Calculated properties

Crystal	Space group	System	Method	Remark	Result	measured
CsKNpCl6	P-31c	-	r²SCAN+U	-	mean Bader charge (Cs) 0.89 e; mean Bader charge (K) 0.90 e; mean Bader charge (Np) 2.36 e; mean Bader charge (Cl) -0.69 e	-
BaRh₂(SeO₃)₄	P2/c, no. 13	-	r2SCAN	-	hole mass (along b) 4.1 m_e; hole mass (at 5° from a) 4.2 m_e; hole mass (at 5° from the normal to the ab plane) 19 m_e	-
MnCr₂Se₃S	Cm, no. 8	-	r²SCAN shifted to the HSE06 gap	-	calculated onset above band gap 0.25 eV; onset of direct absorption at 10 per μm 2.04 eV; direct absorption at 589 nm 13 per μm; efficiency of an ideal solar cell 0.5 μm thick by direct absorption 23.9 %	-
YCm3(PO4)4	Cm	-	r2SCAN	-	hole mass (along [101]) 6.1 m_e; hole mass (along [10−1]) 35 m_e; hole mass (along b) 38 m_e	-
Sr2GeO4	Pna21	interstitial O	r²SCAN with HSE06 band edges	further charges may be stable	unpaired electrons (charge +2) 0.00; unpaired electrons (charge +1) 1; unpaired electrons (charge 0) 0.00; unpaired electrons (charge -2) 0.00	-
Cu2BeSiS4	I-42m	interstitial H	HSE06	-	transition level above valence band (+1/-1) 1.02 eV; transition level below conduction band (+1/-1) 1.69 eV	-
orthorhombic perovskite magnesium titanium trioxide	-	-	rSCAN	doubtful: it includes the strain energy of another functional's geometry	formation energy -3.23 eV per atom	MgTiO3 (R-3): formation enthalpy -1570 kJ/mol (298 K, Kubaschewski's thermochemical tables)
C10H28Cl2N2O2S2	P-1	-	r²SCAN+rVV10 shifted to the HSE06 gap	-	refractive index at 589 nm (at 18° from b) 1.61; refractive index at 589 nm (at 33° from c) 1.65; refractive index at 589 nm (at 43° from a) 1.68	-
Sr₅TaN₅	Pbcm, no. 57	-	r2SCAN	-	volume 19.1 Å³ per atom	-
MgZn2WO6	R3	-	r2SCAN	-	formation energy -2.18 eV per atom	-
epsilon-iron monosilicide	-	-	LDA	-	volume 10.5 Å³ per atom	-
Sc3VO6	Ia-3	element: O	r²SCAN+U	-	energy of a vacancy of O in a face 5.52 eV	-